Computed values

Formula; Symmetry; Theory; Atomic volume [Å^3/atom]; experimental value
LaTiO3; R-3c; r²SCAN+U; 12.5; LaTiO3 (Pm-3m): volume = 12.05 Å³/atom (diffraction)
Ni3Al2Si; Cmmm; DFT-r2SCAN; 11.4; -
WMoN; R3m; DFT-PBE; 12.2; -
Zn2SeCl2; C2; r²SCAN+rVV10; 24.4; -